Compound  Symmetry  Case  Method  Remark  Result  experiment
rhombohedral HoSm3O6  R-3  -  r2SCAN  4f levels left out  energy above the ground-state hull 3 meV atom⁻¹; theoretical density 7.44 g/cc  -
C2N2S3  Pnma  -  HSE12s  -  theoretical E_g^dir 4.017 eV  -
monoclinic AgIrS2O8  C2/m  Ir_Ag  DD-RSH-CAM  further charges may be stable  ε(2+/1+) − E_v 0.80 eV; E_c − ε(2+/1+) 5.07 eV; ε(1+/0) − E_v 2.65 eV; E_c − ε(1+/0) 3.23 eV  -
LiAlH4  I41/a  (001) surface, 5.2 Å film  HSE06+BSE  -  binding energy of the lowest Q = 0 exciton 1.676 eV; lowest optically allowed excitonic transition energy 4.335 eV  -
TiPd2Zn  I4/mmm  Zr substituting for Ti, 1 in 8  PET-OMat-S (machine-learned potential)  -  substitutional energy -0.2 eV  -
Mg2C3  Pnnm  at 300 K  r2SCAN  -  upper cut-off frequency enclosing 50% of the integrated spectral thermal conductivity κ(ω) 113 cm^-1; upper cut-off frequency enclosing 90% of the integrated spectral thermal conductivity κ(ω) 261 cm^-1  -
monoclinic CaGeSe2  Pm  p-type carriers  HSE06 + spin-orbit coupling  -  S (600 K, doping 1e+18 cm⁻³) 496 μV/K; S (600 K, doping 1e+19 cm⁻³) 308 μV/K; S (600 K, doping 1e+20 cm⁻³) 166 μV/K; S (600 K, doping 1e+21 cm⁻³) 67 μV/K  -
tetragonal Cu2Ag  I4/mmm  (110) surface, 9.6 Å film  WC  doubtful: it includes the strain energy of another functional's geometry  surface energy per unit area 1.4 J/m^2  -
cubic Pt3V  Pm-3m  -  r2SCAN-L  -  magnetization M 0.3 μB per atom  saturation moment per atom = 0.025 μB (4.2 K, high-field magnetization to 150 kOe)
Hf4NiSi  I422  -  r2SCAN  -  unscreened free-electron (Drude) plasma energy 3.02 eV; lowest unscreened intraband plasma energy over electric-field directions 2.66 eV; lowest plasmon energy 17.30 eV; −ε′/ε″ (633 nm) 0.40; solar energy absorption of an opaque layer 40 %; T_lum (film thickness 10 nm) 33 %  -
MgHgCd  I4mm  -  r2SCAN+rVV10  -  E_f -0.1 eV per atom  -
tetragonal Al8CuZr2  P4/mmm  -  r2SCAN  -  number of electrons in occupied 4d states per Zr atom 3.5; E_F-referenced center of mass of the occupied Zr 4d partial DOS -2.77 eV; number of electrons in occupied 3d states per Cu atom 9.7; E_F-referenced center of mass of the occupied Cu 3d partial DOS -5.00 eV; number of electrons in occupied 3p states per Al atom 2.2; E_F-referenced center of mass of the occupied Al 3p partial DOS -4.09 eV  -
Sc2W  I4/mcm  -  r2SCAN  -  theoretical density 7.04 g/cc; decomposition energy (negative if stable) 289 meV atom⁻¹; E_coh 5.05 eV per atom; N(E_F) 1.13 per eV per atom  -
tetragonal Be2TeS  I-42d  -  the Bethe-Salpeter equation for an X-ray absorption spectrum (on r2SCAN's bands)  -  BSE absorption cross-section at the first Be K-edge peak 11.3 Mb  -
orthorhombic AlGd3O6  Cmc21  neutral V_Al, Al-rich  r2SCAN  -  E_f 11.3 eV  -
orthorhombic Ir3Mn  Pmmm  193Ir Mössbauer spectrum  r2SCAN  -  mean IS (vs. metallic Ir) 0.33 mm/s  -
orthorhombic SnLa5  Cmmm  -  r2SCAN  -  elastic shear modulus 18.5 GPa; elastic modulus 46.9 GPa; Poisson ratio (ν) 0.27; theoretical density 6.60 g/cc; modulus of hydrostatic compression 33.4 GPa; universal elastic anisotropy (A_U) 0.67  -
orthorhombic Pt3Rh3Ni2  Pmmm  -  r2SCAN  -  theoretical bandgap 0.0 eV  -
Ga4NP3  P3m1  +2% uniaxial strain along [1-100]  PBEsol  -  reflectance at 589 nm 31.28 %; optical constant n at 589 nm 3.520; extinction coefficient k at 589 nm 0.244; optical constant n at 193 nm 1.476; extinction coefficient k at 193 nm 2.783  -
wurtzite beryllium selenide  -  p-type carriers  HSE06 + spin-orbit coupling  -  S (900 K, doping 1e+18 cm⁻³) 625 μV/K; S (900 K, doping 1e+19 cm⁻³) 428 μV/K; S (900 K, doping 1e+20 cm⁻³) 242 μV/K; S (900 K, doping 1e+21 cm⁻³) 97 μV/K  -
monoclinic sodium monouranate  P2/m  -  HSE06  -  theoretical smallest direct gap 2.60 eV  -
monoclinic PtRu5Nb6  C2/m  99Ru Mössbauer spectrum  r2SCAN  -  mean IS (vs. metallic Ru) 0.02 mm/s  -
hexagonal AgNiBa2As2  P-6m2  -  HSE06  -  theoretical bandgap 0.0 eV  -
hexagonal GaCuY  P-6m2  -  r2SCAN  -  DOS at the Fermi level 0.50 per eV per atom  -